Calculated properties

DFT-r2SCAN gives SrAl2Sb2O7 (R32) a hull distance of 25 meV atom⁻¹, a cohesive energy of the solid of 5.36 eV atom⁻¹, a mass density of 4.26 g/cm³ and a spin-orbit-corrected formation energy per atom of -2.526 eV atom⁻¹.
DFT (LDA) predicts that orthorhombic ordered YSc0.5In0.5N2 (Pmmm) has an average volume per atom of 13.0 Å³/atom.
DFT-r2SCAN predicts that hexagonal KNbO2 (P63/mmc) (temperature: 300) has a κ_L along c at 300 K (r2SCAN-BTE) of 10.12 W m-1 K-1.
r2SCAN+rVV10 gives Pt(111)/Sr-terminated orthorhombic perovskite-structured SrZrO3(010) (remark: this method failed a lab check: a work of adhesion's change between two substrates) an ideal work of separation (W_sep) of 1.11 J/m^2, a work of adhesion (capped at twice the metal surface energy) of 1.11 J/m^2 and a contact angle (CA) of 118 deg.
DFT-r2SCAN predicts that Hf3CoTe (P21/m) has a colour parameter L* of 76, a CIE 1976 a* coordinate of 0.00, a colour coordinate b* of 1 and a CIELAB chroma of 1.
DFT-r2SCAN predicts that monoclinic La8CoRhIr2 (P2/m) has a calculated band gap with SOC of 0.00 eV.
r2SCAN+rVV10 with HSE06 band edges predicts that interstitial W in galena (PbS) (Fm-3m) (remark: further charges may be stable) has a charge-state transition level (6+/5+) referenced to the VBM of 0.07 eV, a charge-state transition level (6+/5+) under the CBM of 0.74 eV, a charge-state transition level (5+/4+) referenced to the VBM of 0.11 eV, a charge-state transition level (5+/4+) under the CBM of 0.70 eV, a charge-state transition level (4+/3+) referenced to the VBM of 0.70 eV and a charge-state transition level (4+/3+) under the CBM of 0.11 eV.
vdW-DF3-opt1 predicts that trigonal Si2CGe (P3m1) has a calculated band gap of 0.00 eV.
DFT-r2SCAN predicts that Pb2Lu2O7 (Fd-3m) has a mass density of 9.89 g/cm³, an energy above the lowest-energy combination of other phases of 53 meV atom⁻¹ and a cohesive energy of the solid of 5.36 eV atom⁻¹.
DFT-r2SCAN predicts that orthorhombic Sc6IrCu2 (Immm) has a mean atoms-in-molecules (AIM) basin volume for Sc of 13.9 Å^3, a mean atoms-in-molecules (AIM) basin volume for Ir of 38.3 Å^3 and a mean atoms-in-molecules (AIM) basin volume for Cu of 24.1 Å^3.
DFT-r2SCAN gives tetragonal ScRh2B2 (I4/mmm) a colour parameter L* of 80, a CIE 1976 a* coordinate of -2, a colour coordinate b* of 6 and a CIELAB chroma of 6.
r2SCAN+rVV10 gives monoclinic C10H8Cl2HgN2S2 (C2/c) an electron band mass of 6.50 m0.
HLE17 predicts that WNi14Ga (P4/mmm) has a D(E) averaged from about 0.4 eV below to about 0.4 eV above E_F of 1.087 states/eV per atom, a spin polarization P close to the Fermi level of -51.51 % and a largest atomic spin magnetic moment of 0.714 μ_B.
DFT-r2SCAN gives rhombohedral CaNiF6 (R-3) an average volume per atom of 12.7 Å³/atom.
Stillinger-Weber (force field) gives monoclinic ordered Cd0.5Hg0.25Zn0.25S (Pm) an average volume per atom of 23.6 Å³/atom.
r2SCAN+rVV10 gives monoclinic C10H8N4O14SYb2 (C2/c) a magnetic moment per atom of 0.05 μB per atom.
DFT-r2SCAN predicts that orthorhombic Sr3Mg4Au4 (Immm) has a bulk modulus B of 49 GPa.
DFT-r2SCAN gives the orthorhombic YSc2Zn(001) surface (Immm) (top layer Sc, then Sc) a WF of 3.58 eV.
DFT-HSE06 predicts that monoclinic Rb2LiCrI6 (C2/m) has a maximum absolute local magnetic moment on Cr (atomic-sphere integration) of 3.20 μ_B.
PET-OMAD-S (machine-learned potential) predicts that orthorhombic SrSe2 (Pnnm) has an average volume per atom of 32.4 Å³/atom.
DFT-r2SCAN predicts that monoclinic Sr3(SeO3)2Cl2 (C2) has an electron density-of-states effective mass of 2.4 m0, an effective density of states in the conduction band at 300 K of 9.3e+19 cm^-3, an energy separation between the two lowest conduction bands of 0.54 eV, a valence-band hole effective mass of 4.5 m0, a density of states effective mass of holes of 12 m0 and a VB effective density of states at 300 K of 1e+21 cm^-3.
DFT-PBEsol predicts that Ta5NbMo6 (Immm) (-3% biaxial strain in the (100) plane) has a D(E) averaged from about 0.4 eV below to about 0.4 eV above E_F of 0.655 states/eV per atom, a strain-induced change in total energy of 36.45 meV atom⁻¹ and a ⟨σ_∥⟩ (tension positive) of -12.49 GPa.
DFT-r2SCAN gives tetragonal SrTiNiP2 (I-4m2) an electric field gradient V_zz at Sr of -2.89 ×10²¹ V/m², a (V_xx − V_yy)/V_zz at the Sr site of 0.00, a magnitude of C_Q(Sr) of 21.3 MHz, a max. NQR freq. (Sr) of 3.55 MHz, an electric field gradient V_zz at Ti of 3.36 ×10²¹ V/m² and a (V_xx − V_yy)/V_zz at the Ti site of 0.00.
r2SCAN0 predicts that D03 Fe3Ga has an average volume per atom of 12.8 Å³/atom. Experimentally, Fe3Ga (Pm-3m) has a volume of 12.67 Å³/atom (diffraction).